| Element | First ionisation energy (eV) |
|---|---|
| actinium | 5.38 |
| mercury | 10.44 |
| ytterbium | 6.25 |
| yttrium | 6.22 |
| palladium | 8.34 |
| nickel | 7.64 |